Simulation summary

r²SCAN gives rhombohedral Ti-Mo compound TiMo$_4$ [R$\bar{3}$m] an electronic density of states at the Fermi level N(E$_F$) of 0.46 per eV per atom.

r²SCAN gives rhombohedral La-Sc-Au-Al compound LaSc$_2$Au$_4$Al [R$\bar{3}$m] a hyperbolic window width of 0.00 eV and an average interband ε₂ between 800 and 2500 nm of 49.

r²SCAN predicts that tetragonal potassium azide has a second-order elastic constant C$_{11}$ of 50.5 GPa, a second-order elastic constant C$_{12}$ of 19.0 GPa, a second-order elastic constant C$_{13}$ of 12.9 GPa, a second-order elastic constant C$_{33}$ of 34.4 GPa, a second-order elastic constant C$_{44}$ of 10.9 GPa and a second-order elastic constant C$_{66}$ of 20.2 GPa. In experiments on it, the C13 is 11.7 GPa (ultrasonic), the C33 is 32.3 GPa (ultrasonic) and the C44 is 8.8 GPa (ultrasonic).

r²SCAN gives Zr3NiRh2Zn3 [P-62m] a NN Ni–Zn separation of 2.45 angstrom, a NN Rh–Zn separation of 2.69 angstrom and a NN Zr–Rh separation of 2.74 angstrom.

r²SCAN predicts that tetragonal Y-Mn-Pd compound Y$_2$MnPd$_9$ [P4/mmm] has a second-order elastic constant C$_{11}$ of 185 GPa, a second-order elastic constant C$_{12}$ of 119 GPa, a second-order elastic constant C$_{13}$ of 123 GPa, a second-order elastic constant C$_{33}$ of 185 GPa, a second-order elastic constant C$_{44}$ of 73.7 GPa and a second-order elastic constant C$_{66}$ of 69.4 GPa.

r²SCAN gives rhombohedral potassium copper arsenide (K$_3$Cu$_3$As$_2$) [R$\bar{3}$m] a one-dimensional rms displacement of K atoms at 0 K of 0.068 angstrom, a one-dimensional rms displacement of Cu atoms at 0 K of 0.057 angstrom and a one-dimensional rms displacement of As atoms at 0 K of 0.048 angstrom.

HSE gives tetragonal barium yttrium iron oxide (Ba$_2$YFe$_3$O$_8$) [P4/mmm] (ε$_{biax}$ = -2.25% in the (100) plane) a maximum site-projected spin moment of 4.238 μB. Experimentally, unstrained Ba2YFe3O8 (P4/mmm) has an ordered moment of 3.8 μB (for Fe, 10 K, neutron diffraction).

DD-PBE0 predicts that rhombohedral zinc monoxide (ZnO) [R3m] ([0001] axis strained uniaxially by +4.5%) has a theoretical E$_g$^dir of 2.131 eV. Measurements on unstrained ZnO (P63mc) find a band gap of 3.2 eV (bulk).

GGA-PBEsol predicts that the neutral In self-interstitial ($\mathrm{In_{i}}$) in tetragonal In$_2$AlAsSb$_2$ [I$\bar{4}$m2] (30-atom simulation cell, with respect to the elemental phases) has a defect formation energy of 1.75 eV.

r²SCAN gives tetragonal strontium tin oxide an electron band mass of 0.31 mₑ.

r2SCAN+rVV10 predicts that orthorhombic cesium tin arsenide (Cs$_2$SnAs$_2$) [Ibam] has an energy separation ΔE to the next valence band of 0.25 eV.

r²SCAN predicts that Fe6Co3SiGe2 [C2/m] has a net spin moment of 1.76 μB per atom.